composition	volume of the unit cell (lab-measured) [Å³]
PrSi2 (I41/amd, Z = 4)	240.4
Er2O2Se (hexagonal La2O3 type, P-3m1, Z = 1)	83.97
Co4GeNb9 (I4/mcm, 56 atoms per cell, diffraction)	888.9
Rb2ZnCl4 (Pnma, Z = 4, diffraction)	858.5
H10C5BrN3O (P-1, Z = 2, 295 K, diffraction)	401.2
Mg2Sn (Fm-3m, 12 atoms per cell, 300 K)	309.6
Na4TeO5 (P-1, 20 atoms per cell, diffraction)	237.7
Zr(Al0.75Fe0.25)2 (alloy, C14, P63/mmc, Z = 4)	201.9
BaLiSbSe3 (Pbam, 48 atoms per cell, 293 K, diffraction)	1394
BaCe2CoS5 (I4/mcm, Z = 4, diffraction)	845
RbSrCO3F (P-6m2, Z = 1)	116.5
InAgSe2 (I-42d, 16 atoms per cell, diffraction)	432